Computed values

Task: estimate the r2SCAN result for CdGeN2 (space group I-42d, tetragonal) (remark: signs depend on the cell's orientation).
Answer: r41 0.30 pm/V and r63 -0.02 pm/V

Q: What does r²SCAN shifted to the HSE06 gap give for BaCuPd2F8 (space group P-1)?
A: The optical absorption edge at 1 μm⁻¹ (direct transitions only) is 3.24 eV, the calculated energy difference ΔE (absorption onset minus band gap) is 0.02 eV, the optical absorption edge at 10 μm⁻¹ (direct transitions only) is 3.25 eV, the direct contribution to the absorption coefficient at 589 nm is 0.00 per μm and the limiting efficiency of a 0.5-micrometre-thick solar cell based on the direct absorption spectrum is 2.6 %.

Q: What does r²SCAN + SOC give for mobile electrons in BaCuAs (space group P-6m2, hexagonal) (remark: The undoped crystal's own electrons and holes change the coefficient by 10 μV/K or more up to 10¹⁹ per cm³ at 300 K, up to 10²⁰ at 600 K and up to 10²¹ at 900 K, and the second set's often at heavier doping and lower temperature too. Those values, of which some even have their sign reversed, hang on the gap, and on giving electrons and holes the same relaxation time. r2SCAN usually makes a gap too narrow. HSE06 gives these bands a gap of 0.55 eV)?
A: The thermopower S with 1e+18 carriers/cm³ at 300 K is 129 uV/K, the thermopower S with 1e+19 carriers/cm³ at 300 K is -308 uV/K, the thermopower S with 1e+20 carriers/cm³ at 300 K is -359 uV/K and the thermopower S with 1e+21 carriers/cm³ at 300 K is -170 uV/K.

Q: What does r²SCAN+rVV10 give for C5H5AgO4 (space group C2/c)?
A: The convex hull distance ΔE_hull is 204 meV atom⁻¹, the cohesive energy E_c is 4.86 eV atom⁻¹ and the ρ is 2.64 g/cm³.

Q: What does r²SCAN with HSE06 band edges give for a S-on-Ge antisite defect (SGe) in K3Ge(OH)S3·H2O (space group P-1, triclinic) (in equilibrium with the phases into which the crystal would decompose) (remark: further charges may be stable)?
A: The energy of defect formation with the Fermi level at the gap centre is 3.51 eV.

Task: estimate the r2SCAN result for LaZrGe (space group I4/mmm, tetragonal).
Answer: La magnetic moment 0.29 Bohr magnetons, Zr magnetic moment 0.52 Bohr magnetons and Ge magnetic moment -0.05 Bohr magnetons

Q: What does r²SCAN+U give for LiLa4NiO8 (space group Cmmm, orthorhombic)?
A: The net magnetic moment μ is 0.0 μ_B/atom.

Task: estimate the r2SCAN result for ZnGa2Se2S2 (space group C2, monoclinic).
Answer: wavenumber of the most intense infrared band 318 cm^-1, highest infrared intensity among the vibrational modes 366 km/mol, total intensity of the IR-active modes 1819 km/mol and highest longitudinal-optic (LO) polar mode frequency 367 cm^-1

Task: estimate the PBEsol result for Sc8Nb12Ge11As (space group Imm2, orthorhombic).
Answer: electronic DOS in a window of about ±0.4 eV centered on the Fermi energy 0.542 states/eV per atom

Q: What does r²SCAN+rVV10 give for Cmcm Pd3Te2(010) on Pa-3 RuS2(100)?
A: The shortest nearest-neighbour distance across the interface is 2.30 Å.

Task: estimate the r2SCAN result for Sc2ZrAg (space group Imm2).
Answer: L* (CIELAB colour) 79, CIELAB red-green coordinate a* 0.00, colour coordinate b* 0.00 and CIELAB chroma C* 0.00

Task: estimate the r²SCAN+U result for Mg7PtMo16O32 (space group P1, triclinic).
Answer: net magnetic moment μ 0.0 μ_B/atom

Task: estimate the SevenNet-0 (machine-learned potential) result for WPt2 (space group Immm).
Answer: lowest optical-branch frequency at the BZ center (negative for an imaginary mode) 63.34 cm^-1

Task: estimate the r2SCAN result for the (331) surface of CoGe2 (space group Fm-3m) (no spin).
Answer: WF 4.7 eV

Measurements on CrB2 (P6/mmm) find an ordered moment of 0.5 μB (for Cr, in a cycloidal order, by neutron scattering, on a very thin sample).
Q: What does PBEsol give for AlB2-type CrB2?
A: The electronic DOS in a window of about ±0.4 eV centered on the Fermi energy is 0.750 states/eV per atom, the spin polarization near E_F is 43.53 % and the largest local spin magnetic moment μ_spin is 0.575 Bohr magnetons.

Q: What does r²SCAN with HSE06 band edges give for an O monovacancy (VO) in K2Ca6Si4O15 (space group P2/c, monoclinic) (site 4g at 0.29 0.49 0.99) (remark: further charges may be stable)?
A: The (0/2+) thermodynamic transition level above the valence band edge is 3.83 eV and the (0/2+) thermodynamic transition level below the conduction band edge is 2.83 eV.

Task: estimate the r2SCAN result for V3W3Mo (space group P-1).
Answer: atomic volume 15 A^3/atom

Q: What does r²SCAN+rVV10 with HSE06 band edges give for As-site Sn (SnAs) in InAsSe3 (space group Cmc2_1, orthorhombic) (remark: further charges may be stable)?
A: The photoluminescence linewidth at 300 K for recombination of a valence-band hole with the defect in charge state -1 is 0.25 eV.

Q: What does HSE06 + SOC give for electrons in SrSi2O5 (space group Cmce)?
A: The thermopower S with 1e+18 carriers/cm³ at 300 K is -387 uV/K, the thermopower S with 1e+19 carriers/cm³ at 300 K is -198 uV/K and the thermopower S with 1e+20 carriers/cm³ at 300 K is -66 uV/K.

Task: estimate the r2SCAN result for Ta2VRu (space group P4/mmm).
Answer: ⟨q_Bader⟩(Ta) 0.47 e, ⟨q_Bader⟩(V) 0.35 e and ⟨q_Bader⟩(Ru) -1.30 e

Experiment gives Ag3SbS3 (R3c) a highest zone-centre phonon of 322 cm⁻¹ (powder, 77 K, infrared absorption).
Q: What does r²SCAN+rVV10 give for pyrargyrite Ag3SbS3 (remark: without LO-TO splitting)?
A: The ω_max(Γ) is 333 cm^-1.

Task: estimate the r2SCAN result for LaMg4Ru (space group Pmma, orthorhombic).
Answer: optical absorption per unit volume of a small spherical particle in water between 400 and 700 nm 21 μm²/μm³ and optical absorption per unit volume of a small spherical particle in water between 700 and 1350 nm 5.8 μm²/μm³

In experiments on Mg2GeO4 (Fd-3m), a = 8.255 Å (spinel) and the density is 4.389 g/cm³ (spinel, single crystal, 298 K).
Q: What does HSE06 give for Mg2GeO4 (space group Fd-3m, cubic)?
A: The unit-cell edge length a is 8.242 Å, the ρ is 4.395 g/cm³, the mean distance to the closest neighbouring atom is 1.859 Å, the shortest O–neighbor distance in the first coordination shell is 1.777 Å and the longest O bond length in the first coordination shell is 1.777 Å.

Task: estimate the r2SCAN result for LiGaGe-type LiZnSb.
Answer: K_0 51 GPa

Task: estimate the r2SCAN result for AlSiO3 (space group P-31m, trigonal).
Answer: calculated band gap 5.9 eV

Task: estimate the r²SCAN + SOC result for MgGa2Se2S2 (space group R-3m).
Answer: SOC-induced valence-band spin splitting 0.00 meV, k-linear spin-splitting coefficient of the valence band 0.00 eV Å, conduction-band spin splitting 0.00 meV and spin-splitting coefficient α for conduction electrons 0.00 eV Å

Q: What does r2SCAN give for trirutile MgTa2O6 (at 600 K)?
A: The median mean free path of heat-carrying phonons is 8.3 nm, the median group velocity of heat-carrying phonons is 3.1 km/s and the median relaxation time τ of the heat carriers is 2.4 ps.

Task: estimate the r²SCAN+rVV10 result for a PbZrO3 (001)/Li3TaO4 (001) junction.
Answer: work of separation W_sep 2.24 J/m2, shortest nearest-neighbour distance across the interface 2.01 Å and potential step due to the interface dipole -0.870 eV

Q: What does r2SCAN give for a neutral vanadium monovacancy (v_V) in HfVGe (space group P4/nmm, tetragonal) (V-rich)?
A: The formation energy before relaxation is 2.40 eV and the ΔM_tot is 1.4 Bohr magnetons.

Task: estimate the r2SCAN result for Ca2Co2SiC (space group Immm, orthorhombic).
Answer: optical absorption per unit volume of a small spherical particle in water between 400 and 700 nm 19 μm²/μm³ and optical absorption per unit volume of a small spherical particle in water between 700 and 1350 nm 7.4 μm²/μm³

Q: What does r²SCAN+U give for SnV3O8 (space group P1, triclinic) (at 300 K)?
A: The cubic-to-harmonic force ratio in percent at classical thermal displacements is 15, the four-phonon percentage of the total scattering rate of heat-carrying phonons is 2 and the percentage contribution of tunneling to thermal conductivity is 4.

Q: What does r2SCAN give for the 99Ru Mössbauer spectrum of TaRu3 (space group Imm2)?
A: The average isomer shift relative to Ru metal is 0.01 mm/s.